Calculated properties

formula, space group, case, method, result, expt.
MnCrIr2O5F3, "Pmn21, orthorhombic", -, "a learned potential, harmonic, at constant volume, on a structure that the potential relaxed and DFT didn't", "lattice specific heat Cv at 298 K (harmonic phonons, ML potential) 223 J/(mol K)", -
rutile GeO2, "P42/mnm, tetragonal", at 8 GPa, PET-OMAD-S (machine-learned potential), entropy (298.15 K) 41.52 J/(mol K), "GeO2 (tetragonal, P42/mnm) at ambient pressure: standard entropy = 9.5 cal/(mol K) (298 K)"
TiTaH4, P4/mmm, element: H, "PBEsol, harmonic", edge ratio ν_high/ν_low of the lowest-frequency vibrational band gap calculated with PBEsol (1 if no gap opens) 3.71; phonon zero-point energy (ZPE) with the PBEsol functional 171.1 meV per atom; phonon entropy at 298 K calculated with the PBEsol functional 67.8 J/(mol K); H-projected mean phonon frequency from PBEsol 1289 1/cm; average force constant of the H atoms from DFT-PBEsol 99 N/m; PBEsol rms displacement of H along one axis at 0 K 0.1164 Å, -
rock salt LiCl, "Fm-3m, cubic", -, PET-OMAD-S (machine-learned potential), αV/3 (300 K) 46.68 ×10⁻⁶ K⁻¹; Grüneisen parameter at 300 K 2.076; constant-pressure heat capacity at 300 K 49.98 J/(mol K); entropy (298.15 K) 58.22 J/(mol K), "linear thermal expansion coefficient = 44.1 10⁻⁶/K (298 K), Grüneisen parameter = 1.821 (rock salt, 295 K), heat capacity = 48.1 J/(mol K) (300 K), standard entropy = 59.33 J/(mol K) (298.15 K)"
Ta2NbN3, "P-6m2, hexagonal", -, DFT (PBEsol), entropy (298.15 K) 96.66 J/(mol K), -
TlCu3Te3, Fmmm, -, "a learned potential, quasi-harmonic to first order, at constant pressure, on a structure that the potential relaxed and DFT didn't", molar heat capacity Cp at 300 K using a machine-learning force field 172.2 J/(mol K), -
rock salt CsF, -, -, DFT (PBEsol), αV/3 (300 K) 34.74 ×10⁻⁶ K⁻¹; Grüneisen parameter at 300 K 1.777; constant-pressure heat capacity at 300 K 51.32 J/(mol K); entropy (298.15 K) 92.40 J/(mol K), "linear thermal expansion coefficient = 31.7 10⁻⁶/K (B1, 303 to 348 K), Grüneisen parameter = 1.49 (NaCl structure, 298 K, thermal expansion data), heat capacity = 51.1 J/(mol K) (298.15 K, evaluated compilation), standard entropy = 92.8 J/(mol K) (298.15 K, evaluated compilation)"
Al3Ag, "P4/mmm, tetragonal", -, PET-OMAD-S (machine-learned potential), entropy (298.15 K) 124.36 J/(mol K), -